r²SCAN run on intermetallic LuMgCu in P-62m, #189, no spin finished: ρ = 7.26 g/cc, cohesive energy = 3.50 eV atom⁻¹, N(E_F) = 0.743 per eV per atom
GGA-PBEsol run on GaBP2 in P-4m2, #115, +1% biaxial strain in the (001) plane finished: G_Hill = 82.16 GPa, E_Hill = 197.7 GPa, elastic stiffness constant C11 = 221.6 GPa, elastic stiffness constant C12 = 32.37 GPa, elastic stiffness constant C13 = 69.62 GPa
GGA-PBEsol run on intermetallic Y2ReTc3 in P6_3/mmc, #194 finished: E_f = -0.15 eV atom⁻¹
r²SCAN, harmonic run on lithium silicide LiSi8 in P-6m2, #187 finished: lowest optical phonon frequency ω_opt(Γ) in r2SCAN (< 0 if imaginary) = 100 cm^-1, highest zone-centre mode frequency from r²SCAN, neglecting LO–TO splitting = 491 cm^-1, lowest r2SCAN vibrational frequency among modes that double the unit cell (negative for an imaginary mode) = 30 cm^-1, r²SCAN minimum phonon frequency (negative if imaginary, otherwise set to 0) = 0 cm^-1, phonon cutoff frequency from r2SCAN = 491 cm^-1, average phonon frequency ⟨ω⟩ calculated with r2SCAN = 305 cm^-1
r²SCAN+U run on monoclinic iron phosphate finished: largest atom-resolved magnetic moment = 3.90 Bohr magnetons, magnetic polarization J = 0.00 T, energy of the lowest non-ferromagnetic order relative to the ferromagnetic state = -22 meV per magnetic atom; vs experiment: FePO4 (Pnma): ordered moment = 4.15 μB (for Fe, at 2 K, by neutron diffraction, on a powder)
revPBE+D3(BJ) run on Al4Sb3As in P-43m, #215 (remark: doubtful: it includes the strain energy of another functional's geometry) finished: E_f = -0.09 eV atom⁻¹
r²SCAN run on Sr2TlIn in Fm-3m finished: B_0 = 29 GPa
PBEsol+SOC run on HfNiGe in F-43m finished: electron effective mass m* = 0.61 m_e
r²SCAN run on plutonium niobium carbide PuNbC2 in I4_1/amd, #141 finished: ρ = 11.27 g/cc, energy above the convex hull of competing phases = 89 meV/atom, cohesive energy = 6.60 eV atom⁻¹, N(E_F) = 0.57 per eV per atom
r²SCAN run on Zr4IrSi4 in C2/m finished: cell volume per atom = 17.1 Å^3/atom
r²SCAN run on potassium copper zirconium selenide KCuZrSe3 in Cmcm, #63 finished: cell volume per atom = 24.3 Å^3/atom
r²SCAN run on HfKIO6 in P312, #149 finished: ρ = 5.01 g/cc, cohesive energy = 4.60 eV atom⁻¹
r²SCAN+D4 run on tetradymite (Bi2Te2S) in R-3m finished: ρ = 7.26 g/cc, energy above the convex hull of competing phases = -9 meV/atom; vs experiment: density = 7.3 g/cm³ (tetradymite, natural mineral)
GW (G₀W₀@r²SCAN) run on β-gallium oxyhydroxide in Pmn2_1, #31 finished: calculated band gap E_g = 6.02 eV; vs experiment: GaO(OH) (Pnma): band gap = 5.27 eV (film)
MACE-MPA-0 (machine-learned potential) run on L11 AgPt in R-3m, #166 finished: frequency of the lowest Γ-point optical mode (negative values denote imaginary frequencies) = 66.89 cm^-1
PBE+D3(BJ) run on 2H-tin disulfide in P-3m1, #164, +0.5% biaxial strain in the (0001) plane (remark: doubtful) finished: harmonic mean of the directional hole effective masses = 0.576 m_e
r²SCAN run on intermetallic CrMnOsGa in F-43m, #216 finished: cell volume per atom = 13.7 Å^3/atom
r²SCAN+rVV10 run on LaThPSe3 in P21/m finished: ρ = 7.19 g/cc, energy above the convex hull of competing phases = 24 meV/atom, cohesive energy = 5.61 eV atom⁻¹
revPBE run on BiAsSe2Te, sheet finished: calculated band gap E_g = 0.76 eV
r²SCAN+U run on MnLi2O2F in C2/m, #12 finished: cell volume per atom = 8.9 Å^3/atom
GW (G₀W₀@PBE) run on MgCN2 in R-3m finished: calculated band gap E_g = 6.19 eV
GGA-PBE run on CuAu-I-type NiMn finished: cell volume per atom = 11.7 Å^3/atom; vs experiment: volume = 11.89 Å³/atom (diffraction)
r²SCAN+rVV10 run on scandium palladium boride ScPd3B in Pm-3m, #221 finished: cell volume per atom = 14.7 Å^3/atom
r²SCAN+U run on sodium vanadium oxide NaV2O4 in Pmc2_1, #26 finished: ρ = 4.43 g/cc, energy above the convex hull of competing phases = -2 meV/atom